Sn2OF5 [C2/m] / DFT (r2SCAN) / valence-band separation E$_{v1}$ − E$_{v2}$ 1.76 eV
Ca$_{2}$MnN$_{3}$ [#15], 300 K / DFT (r2SCAN) / single-grain lattice thermal conductivity κ$_{l}$ (a axis, 100 nm grain) 1.9 W/(m K) / phonon thermal conductivity in the b direction inside one 100 nm grain 2.0 W/(m K) / lattice contribution to the thermal conductivity along c within one grain of size 100 nm 2.1 W/(m K)
Li$_{3}$MnPtO$_{6}$ [#5] / r2SCAN + SOC / magnetic anisotropy constant K 19.5 MJ/m³ / magnetic anisotropy ΔE 13 meV per magnetic atom
Cu$_{2}$PdGe [#119] / DFT (r2SCAN) / perceptual lightness L* 79 / CIE a* 3 / CIELAB b* 3 / C* 4
scandium carbodiimide [#167], $\mathrm{O_{N}}$ / r2SCAN with HSE06 band edges / charge-state transition level (+/−) referenced to the VBM 3.14 eV / charge-state transition level (+/−) under the CBM 1.52 eV
YNb$_{3}$S$_{6}$ [#193] / DFT (r2SCAN) / high-frequency edge of the phonon DOS 427 cm⁻¹ / frequency of the highest longitudinal optical (LO) mode at the Γ point 427 cm⁻¹ / phonon band centre 259 cm⁻¹ / first-moment Debye temperature 498 K / largest phonon band gap 10 cm⁻¹ / zero-point energy correction 48.2 meV atom⁻¹
zinc(II) oxide [#160], n-type carriers / HSE06 + SOC / peak thermoelectric power factor per relaxation time at 300 K 2.0 ×10¹⁰ W/(m K² s) / peak thermoelectric power factor per relaxation time at 600 K 5.6 ×10¹⁰ W/(m K² s) / peak thermoelectric power factor per relaxation time at 900 K 10 ×10¹⁰ W/(m K² s)
MnPtNi$_{4}$ [#65], -0.75% uniaxial deformation along [100] / DFT (PBEsol) / lowest zone-centre optic mode frequency (negative when imaginary) 144.5 cm⁻¹
In$_{2}$Ga$_{2}$Al$_{3}$N$_{7}$ [#160] / DFT (PBEsol) / formation energy per atom -0.70 eV atom⁻¹
Ba9Mg4H [I4/m] / DFT (r2SCAN) / minimum Ba–H interatomic distance 2.98 Å / minimum Ba–Mg interatomic distance 3.74 Å
KNpF8 [P4/nmm] / DFT (r2SCAN) / average atomic basin volume of potassium from Bader analysis 19.9 Å^3 / average atomic basin volume of neptunium from Bader analysis 12.1 Å^3 / average atomic basin volume of fluorine from Bader analysis 14.2 Å^3
Tl3La3ZrS8 [R-3m] / r2SCAN+rVV10 / average Tl Bader charge 0.63 e / average La Bader charge 1.91 e / average Zr Bader charge 2.21 e / average S Bader charge -1.23 e
C12H36I4O6S6Zn [R-3] / r2SCAN+rVV10 / per-atom electron population of the occupied O(2p) states 4.9 / centroid of the occupied O 2p PDOS (E$_{VBM}$ = 0) -3.63 eV / per-atom electron population of the occupied S(3p) states 2.7 / centroid of the occupied S 3p PDOS (E$_{VBM}$ = 0) -4.95 eV / per-atom electron population of the occupied I(5p) states 5.3 / centroid of the occupied I 5p PDOS (E$_{VBM}$ = 0) -1.08 eV
Cu$_{2}$PuCl$_{8}$ [#2] / r2SCAN+U+rVV10 / formation energy per atom -1.28 eV atom⁻¹
YAg$_{5}$Zn$_{7}$ [#44] / DFT (r2SCAN) / real part of the dielectric function at 633 nm -16 / ε″(633 nm) 9.1
Pt8AgAu [P2/m] / SevenNet-l3i5 (machine-learned potential) / formation energy per atom 0.00 eV atom⁻¹
tetragonal calcium chromate (110) on top of orthorhombic SrCaSi(100) / r2SCAN+rVV10 / W$_{sep}$ 2.03 J/m^2 / minimum interfacial distance 2.17 Å / dipole-induced potential shift at the interface 3.45 eV
GaAl$_{3}$Sb$_{3}$As [#25], (100) in-plane biaxial strain of +1.5% / PBE0-1/3 / calculated energy gap 2.26 eV
BaV2O5 [C2/m] / PET-OMat-S (machine-learned potential) / lowest zone-centre optic mode frequency (negative when imaginary) -258.0 cm⁻¹
Fm-3m BaS(100) on P63/mmc BN(0001) / r2SCAN+rVV10 with HSE06 band edges / valence band lineup (film measured from the substrate) 1.94 eV / conduction band lineup (film measured from the substrate) -0.517 eV
La$_{6}$AuIn [#139] / DFT (r2SCAN) / per-atom electron population of the occupied La(5d) states 2.3 / lanthanum 5d band centre (filled states only, Fermi level at zero) -1.12 eV / per-atom electron population of the occupied La(4f) states 0.1 / lanthanum 4f band centre (filled states only, Fermi level at zero) -0.79 eV / per-atom electron population of the occupied Au(5d) states 9.6 / gold 5d band centre (filled states only, Fermi level at zero) -4.49 eV
VPbCsBr6 [#5] / r2SCAN+U+rVV10 shifted to the HSE06 gap / refractive index in the long-wavelength limit 1.88 / ε$_{inf}$ 3.53 / index of refraction at 589 nm 2.04 / birefringence Δn at long wavelengths 0.099 / birefringence value (Δn) at λ = 589 nm 0.270 / threshold energy for direct absorption of 1 per micrometer 2.21 eV
Mg$_{6}$Ir$_{2}$Zn [#136] / DFT (r2SCAN) / C$_{abs}$/V of a small sphere in water (400–700 nm) 18 μm²/μm³ / C$_{abs}$/V of a small sphere in water (700–1350 nm) 4.8 μm²/μm³
CsFe$_{3}$V$_{2}$O$_{10}$ [#146] / r2SCAN+U / rigidity modulus 28 GPa / Young's modulus 75 GPa
Al$_{3}$PAsSb(110) slab [#20], film thickness 11.0 Å / hybrid DFT (HSE06) / calculated lowest direct bandgap 1.067 eV
Na2CdCl4 [Pbam], electrons / r2SCAN + SOC / S (300 K, doping 1e+18 cm⁻³) -387 μV/K / S (300 K, doping 1e+19 cm⁻³) -198 μV/K / S (300 K, doping 1e+20 cm⁻³) -61 μV/K
Zn2PdMgLa [#44] / DFT (r2SCAN) / reflectance dip wavelength 400 nm / reflectance at the dip 47 %
Al$_{2}$In$_{2}$NAsSb$_{2}$ [#42] / hybrid DFT (HSE06) / calculated energy gap 0.00 eV
epsilon-indium monoselenide, 300 K / r2SCAN+rVV10 / lattice thermal conductivity (κ$_{l}$) along [100] 12 W/(m K) / lattice thermal conductivity along the b axis 12 W/(m K) / lattice thermal conductivity along [001] 1.5 W/(m K) [measured: InSe (R3m): thermal conductivity 8.5 W/(m K) (in the basal plane, 295 K, beam-offset time-domain thermoreflectance), thermal conductivity 0.76 W/(m K) (along c, 295 K, time-domain thermoreflectance)]
a-Sc$_{2}$Si$_{2}$O$_{7}$ on a gallium nitride substrate / DFT (r2SCAN) (remark: a learned potential made the glass) / insulator density 2.704 g/cm3 / optical permittivity of the dielectric 2.813
scandium molybdate [#60] / hybrid DFT (HSE06) / calculated energy gap 5.15 eV
Y$_{3}$Sb$_{2}$Se [#164], $\mathrm{I_{Se}}$, site fraction 1/4 / DFT (PBEsol) / N(E) within ~0.4 eV of E$_{F}$ 0.358 states/eV per atom